Compound & Space group & Case & Theory & Remark & Result & experimental value \\
\hline
La$_3$Ge$_3$Si & Imm2, No. 44 & - & r2SCAN & - & stiffness coefficient c$_{44}$ 41.1 GPa; stiffness coefficient c$_{55}$ 30.7 GPa; stiffness coefficient c$_{66}$ 72.7 GPa & - \\
Mg$_6$Cu$_2$Zn & Immm, No. 71 & - & r2SCAN & - & ε$_2$ at 3 eV excluding the intraband (Drude) term 4.3; ε$_2$ at 5 eV excluding the intraband (Drude) term 1.8 & - \\
InSnICl$_2$ & P1, No. 1 & - & HSE06 & - & theoretical energy band gap 2.63 eV & - \\
ordered MgTe$_{0.75}$S$_{0.25}$ & Cm, No. 8 & - & PET-OMAD-S (machine-learned potential) & - & lowest optical phonon frequency at Γ (imaginary shown as negative) 36.46 cm⁻¹ & - \\
K$_2$CaCuBr$_5$ & Cmc2$_1$, No. 36 & - & r²SCAN+rVV10 & - & volume per atom 29.2 Å³/atom & - \\
MgTiMoO$_6$ & P4$_2$nm, No. 102 & - & r2SCAN & - & electronic band gap at the r2SCAN level without SOC 1.68 eV & - \\
Nb$_2$WTe$_3$S$_6$ & Pmc2$_1$, No. 26 & - & vdW-DF3-opt2 & - & ΔE$_f$ -0.73 eV atom⁻¹ & - \\
La$_2$CuO$_4$ (lanthanum cuprate) & Cmce, No. 64 & - & r2SCAN & - & volume per atom 13.6 Å³/atom & volume = 13.63 Å³/atom (diffraction) \\
Sr$_3$SiO & Imma, No. 74 & electrons & r²SCAN+SOC & The undoped crystal's own electrons and holes change the coefficient by 10 μV/K or more up to 10¹⁸ per cm³ at 600 K and up to 10¹⁹ at 900 K, and the second set's often at heavier doping and lower temperature too. Those values hang on the gap, and on giving electrons and holes the same relaxation time. r2SCAN usually makes a gap too narrow. HSE06 gives these bands a gap of 0.58 eV & S at carrier concentration 1e+18 cm⁻³ and T = 600 K -307 uV/K; S at carrier concentration 1e+19 cm⁻³ and T = 600 K -274 uV/K; S at carrier concentration 1e+20 cm⁻³ and T = 600 K -119 uV/K & - \\
Mn$_3$CuO$_4$ & Fmmm, No. 69 & - & r2SCAN & - & electronic DOS in a window of about ±0.4 eV centered on the Fermi energy 0.319 states/eV per atom; spin polarisation in the vicinity of the Fermi level -0.39 %; highest spin magnetic moment among all atomic sites 3.246 Bohr magnetons & - \\
Hf$_3$TaC$_4$ & R$\bar{3}$m, No. 166 & - & r2SCAN & - & V$_{zz}$(Ta) -6.30 ×10²¹ V/m²; electric field gradient asymmetry η at the tantalum nucleus 0.00; unsigned quadrupole coupling constant (QCC) of Ta 483 MHz; maximum tantalum nuclear quadrupole resonance (NQR) frequency 104 MHz & - \\
Cu2CdGeSeS3 & Cm & - & r2SCAN & - & stiffness coefficient c$_{11}$ 127 GPa; stiffness coefficient c$_{12}$ 40.2 GPa; stiffness coefficient c$_{13}$ 60.1 GPa; stiffness coefficient c$_{22}$ 121 GPa; stiffness coefficient c$_{23}$ 62.1 GPa; stiffness coefficient c$_{33}$ 91.4 GPa & - \\
K$_2$VI$_5$Br & I4mm, No. 107 & - & PBEsol+DMFT & - & largest local d moment surviving at long times in the paramagnet 1.358 Bohr magnetons; highest instantaneous on-site magnetic moment of the d electrons 1.971 Bohr magnetons; quasiparticle mass renormalization 2.906 & - \\
Hg$_3$BeTe$_4$ & P$\bar{4}$3m, No. 215 & holes & r²SCAN+SOC & The undoped crystal's own electrons and holes change the coefficient by 10 μV/K or more up to 10¹⁹ per cm³ at 600 K and up to 10¹⁹ at 900 K, and the second set's often at heavier doping and lower temperature too. Those values, of which some even have their sign reversed, hang on the gap, and on giving electrons and holes the same relaxation time. r2SCAN usually makes a gap too narrow. HSE06 gives these bands a gap of 0.63 eV & S at carrier concentration 1e+18 cm⁻³ and T = 300 K 500 uV/K; S at carrier concentration 1e+19 cm⁻³ and T = 300 K 305 uV/K; S at carrier concentration 1e+20 cm⁻³ and T = 300 K 125 uV/K; S at carrier concentration 1e+21 cm⁻³ and T = 300 K 34 uV/K & - \\
Tl$_2$MnV$_2$Se$_6$ & C2/m, No. 12 & - & r²SCAN+rVV10 & - & ΔE$_f$ -0.75 eV atom⁻¹ & - \\
RbAgCrTe₃ & #11 & - & r²SCAN+rVV10 & - & volume per atom 29.8 Å³/atom & - \\
LaCo2Al2B & P4/mmm & - & PET-OMat-S (machine-learned potential) & - & isotropic shear modulus μ (Hill approximation) 57.76 GPa; E$_{VRH}$ 146.8 GPa; stiffness matrix element C11 230.6 GPa; stiffness matrix element C12 42.68 GPa; stiffness matrix element C13 62.67 GPa; stiffness matrix element C33 167.9 GPa & - \\
yttrium niobate (010) grown on titanium disulfide (0001) & - & - & r²SCAN+rVV10 with HSE06 band edges & - & hole barrier from YNbO$_4$ into TiS$_2$ -2.31 eV; electron barrier from TiS$_2$ into YNbO$_4$ 2.26 eV & - \\
LaPtIn$_2$ & Cmcm, No. 63 & - & r2SCAN & - & average partial charge on lanthanum by Bader partitioning 1.58 e; average partial charge on platinum by Bader partitioning -1.54 e; average partial charge on indium by Bader partitioning -0.02 e & - \\
tetragonal barium yttrium tantalate & - & - & HSE06+BSE & - & binding energy of the first direct exciton 0.627 eV; n at 589 nm including e–h interaction 2.194 & - \\
zinc-blende GaAs & F-43m & In on Ga's site & HSE06 & shallow levels aren't counted & only stable charge state 0 e & - \\
GaTeCl & Pnnm, No. 58 & electrons & r²SCAN+SOC & - & maximum PF/τ at 300 K 16 ×10¹⁰ W/(m K² s); maximum PF/τ at 600 K 41 ×10¹⁰ W/(m K² s); maximum PF/τ at 900 K 63 ×10¹⁰ W/(m K² s) & - \\
ordered Cd$_{0.5}$Zn$_{0.5}$Te & R3m, No. 160 & (0001) plane strained biaxially by -2% & PET-OMat-S (machine-learned potential) & - & lowest optical phonon frequency at Γ (imaginary shown as negative) 33.97 cm⁻¹ & - \\
Ga6S7 & P21/m & - & HSE06 & - & theoretical energy band gap 0.63 eV & - \\
LuYO$_4$ & Cm, No. 8 & - & HSE06 & - & theoretical energy band gap 5.86 eV & - \\
Ba4In2Te2Se5 & P4/mbm & - & r²SCAN+rVV10 & - & mean Ba on-site force constant 59 N/m; mean In on-site force constant 136 N/m; mean Te on-site force constant 79 N/m; mean Se on-site force constant 83 N/m & - \\
Mg6HfO8 & Fm-3m & - & r2SCAN & - & mean Mg on-site force constant 159 N/m; mean Hf on-site force constant 506 N/m; mean O on-site force constant 196 N/m & - \\
SrGe$_2$B$_2$O$_8$ & Pnma, No. 62 & evaluated at temperature T = 300 K & r2SCAN & - & third-order anharmonic force in classically sampled thermal configurations as a percent of the harmonic force 13; percentage of the inverse lifetime of heat-carrying phonons due to four-phonon collisions 17; tunnelling contribution as a percentage of thermal conductivity 16 & - \\
MgNb & Pm$\bar{3}$m, No. 221 & - & r2SCAN & - & ΔE$_f$ 0.55 eV atom⁻¹ & - \\
Pd$_2$Pt$_3$In & Fddd, No. 70 & - & r2SCAN & - & stiffness coefficient c$_{44}$ 78.9 GPa; stiffness coefficient c$_{55}$ 44.0 GPa; stiffness coefficient c$_{66}$ 88.0 GPa & - \\
ScFeAl & Amm2, No. 38 & non-spin-polarized & r2SCAN & - & ΔE$_f$ -0.15 eV atom⁻¹ & - \\
YbGa$_2$Al$_2$ & I4/mmm, No. 139 & - & r2SCAN & 4f levels left out & theoretical energy band gap 0.00 eV & - \\